DFT results

1. CoPt2Zn8 (Immm): r2SCAN meta-GGA V/N 14.1 Å³ per atom
2. cubic Sc2CoGa (Fm-3m): r2SCAN meta-GGA V/N 17.4 Å³ per atom
3. tetragonal Sr2CuAu3Zn4 (P-4m2): r2SCAN meta-GGA V/N 20.7 Å³ per atom
4. monoclinic NiCu2Sn4 (C2/m), uniaxial strain ε = -1% along [001]: DFT (PBEsol) V/N 18.5 Å³ per atom
5. cubic NbIrCuAl (F-43m): r2SCAN meta-GGA V/N 14.6 Å³ per atom
6. monoclinic Tl2PrNdS4 (P2/m): r²SCAN+rVV10 V/N 27.9 Å³ per atom
7. SiC (P-3m1): PET-OMAD-S (machine-learned potential) V/N 10.6 Å³ per atom; vs observed: SiC (27-layer polytype, R3m): volume = 10.34 Å³/atom (diffraction)
8. hexagonal WP (P-6m2): DFT-LDA V/N 14.1 Å³ per atom; vs observed: WP (Pnma): volume = 14.39 Å³/atom (diffraction)
9. CsNpBr6 (P-31c): r²SCAN+U V/N 42.0 Å³ per atom
10. orthorhombic LaIrPd (Imma): r²SCAN+SOC V/N 19.4 Å³ per atom
11. A15 Mo3Si (Pm-3n): r2SCAN meta-GGA V/N 14.6 Å³ per atom; vs observed: volume = 14.61 Å³/atom (diffraction)
12. tetragonal Pt3AuPd2Cu6 (I4mm): PET-OMat-S (machine-learned potential) V/N 13.9 Å³ per atom